We ran PET-MAD-S 1.6 (machine-learned potential) on Ti6Ga2C (P4/mmm) and found that its wavenumber of the lowest-lying optical phonon at the Brillouin zone centre (negative if imaginary) is 125.2 cm⁻¹.
When Ti₆Nb₃NiPd₂ (Cmmm) is calculated with r2SCAN meta-GGA, the wavenumber of the lowest-lying optical phonon at the Brillouin zone centre (negative if imaginary) is 81.69 cm⁻¹.
We ran PET-MAD-S 1.6 (machine-learned potential) on MgLuCuP₂ (P3m1) and found that its wavenumber of the lowest-lying optical phonon at the Brillouin zone centre (negative if imaginary) is 79.87 cm⁻¹, its lattice thermal conductivity (κxx + κyy + κzz)/3 at room temperature is 1.936 W m⁻¹ K⁻¹, its 300 K lattice thermal conductivity (LTC) transverse to the c axis is 2.328 W m⁻¹ K⁻¹, its c-axis lattice thermal conductivity at room temperature is 1.152 W m⁻¹ K⁻¹ and its isotropic average of the lattice thermal conductivity tensor at room temperature in the absence of isotopic disorder is 1.950 W m⁻¹ K⁻¹.
We ran r2SCAN meta-GGA on La₂NiP₂ (I4/mmm) ((100)-plane biaxial strain: +3%, cell clamped out of plane) and found that its wavenumber of the lowest-lying optical phonon at the Brillouin zone centre (negative if imaginary) is 63.14 cm⁻¹.
When InGa₄PBi₄ (R3m) is calculated with DFT (PBEsol), the wavenumber of the lowest-lying optical phonon at the Brillouin zone centre (negative if imaginary) is 20.13 cm⁻¹.
When ilmenite-type LiNbO₃ is calculated with r2SCAN meta-GGA, the wavenumber of the lowest-lying optical phonon at the Brillouin zone centre (negative if imaginary) is 173.6 cm⁻¹.
When YAgS2 (P212121) is calculated with HSE06 hybrid DFT, the wavenumber of the lowest-lying optical phonon at the Brillouin zone centre (negative if imaginary) is 29.19 cm⁻¹.
When B₃As₂Sb (P3m1) ((101̄0) plane strained biaxially by -1.5%) is calculated with r2SCAN meta-GGA, the wavenumber of the lowest-lying optical phonon at the Brillouin zone centre (negative if imaginary) is 101.8 cm⁻¹, the lattice thermal conductivity (κxx + κyy + κzz)/3 at room temperature is 351.6 W m⁻¹ K⁻¹, the 300 K lattice thermal conductivity (LTC) transverse to the c axis is 425.6 W m⁻¹ K⁻¹, the c-axis lattice thermal conductivity at room temperature is 203.6 W m⁻¹ K⁻¹ and the isotropic average of the lattice thermal conductivity tensor at room temperature in the absence of isotopic disorder is 425.0 W m⁻¹ K⁻¹.
We ran DFT (PBEsol) on ordered HgSe₀.₇₅Te₀.₂₅ (Cm) and found that its wavenumber of the lowest-lying optical phonon at the Brillouin zone centre (negative if imaginary) is 16.34 cm⁻¹.
We ran r2SCAN meta-GGA on macedonite (PbTiO₃) (under uniaxial strain of -2% in the [100] direction) and found that its wavenumber of the lowest-lying optical phonon at the Brillouin zone centre (negative if imaginary) is 99.60 cm⁻¹, its lattice thermal conductivity (κxx + κyy + κzz)/3 at room temperature is 6.149 W m⁻¹ K⁻¹, its 300 K lattice thermal conductivity (LTC) transverse to the c axis is 7.168 W m⁻¹ K⁻¹ and its isotropic average of the lattice thermal conductivity tensor at room temperature in the absence of isotopic disorder is 6.163 W m⁻¹ K⁻¹. Experiment gives unstrained PbTiO3 (P4mm) a thermal conductivity of 2 W/(m K) (single crystal) and a thermal conductivity of 5.03 W/(m K) (300 K).
When wurtzite InN (P63mc) (+3% shear strain between [1-100] and [0001]) is calculated with DFT-LDA, the wavenumber of the lowest-lying optical phonon at the Brillouin zone centre (negative if imaginary) is 85.19 cm⁻¹.
When RuB (P6̄m2) is calculated with PET-OMAD-S (machine-learned potential), the wavenumber of the lowest-lying optical phonon at the Brillouin zone centre (negative if imaginary) is 566.2 cm⁻¹.
We ran SevenNet-l3i5 (machine-learned potential) on RbKNaP (P6₃mc) and found that its wavenumber of the lowest-lying optical phonon at the Brillouin zone centre (negative if imaginary) is 49.15 cm⁻¹.
When BaPdAs (P6̄m2) is calculated with PET-OMat-S (machine-learned potential), the wavenumber of the lowest-lying optical phonon at the Brillouin zone centre (negative if imaginary) is 71.14 cm⁻¹.
We ran r2SCAN meta-GGA on ZnAg₃ (Pm3̄m) and found that its wavenumber of the lowest-lying optical phonon at the Brillouin zone centre (negative if imaginary) is 97.97 cm⁻¹.
We ran r2SCAN meta-GGA on CaO₂ (Immm) (P = 5 GPa) and found that its wavenumber of the lowest-lying optical phonon at the Brillouin zone centre (negative if imaginary) is 254.4 cm⁻¹.